Computed values

formula  symmetry  system  functional  mean atomic volume [Å^3/atom]  measured
MgSb2O6  P-31m  -  DFT-HSE06  11.7  MgSb2O6 (P42/mnm): volume = 10.97 Å³/atom (diffraction)
Cu3Au3Sn2  P-6m2  +0.8% biaxial strain in the (10-10) plane  DFT-PBEsol  16.6  -
orthorhombic Mo2P3  Cmc21  -  DFT-r2SCAN  14.7  -
K3BeF5  I4/mcm  -  r²SCAN+rVV10  14.6  K3BeF5 (P4/ncc): volume = 15.38 Å³/atom (diffraction)
orthorhombic MoO2Cl2·H2O  Pmn21  -  r²SCAN+rVV10  15.0  volume = 15.51 Å³/atom (diffraction)
LiMnN  P4/nmm  -  DFT-r2SCAN  10.2  -
orthorhombic LiAlTe2 (lithium aluminum telluride)  Ibam  -  r²SCAN+rVV10  29.1  -
monoclinic NaSbS2 (sodium antimony disulfide)  Pm  -  optB86b-vdW  23.8  NaSbS2 (P-1): volume = 23.95 Å³/atom (diffraction)
rhombohedral BTO  -  -  DFT-PBEsol  12.7  volume = 12.85 Å³/atom (diffraction)
cubic Al4Sb3As  P-43m  -  DFT (LDA)  26.8  -
cubic ZrReRuAl  F-43m  -  r²SCAN+rVV10  15.6  -
tetragonal YRuOsSb  P4/nmm  -  r²SCAN+rVV10  17.5  -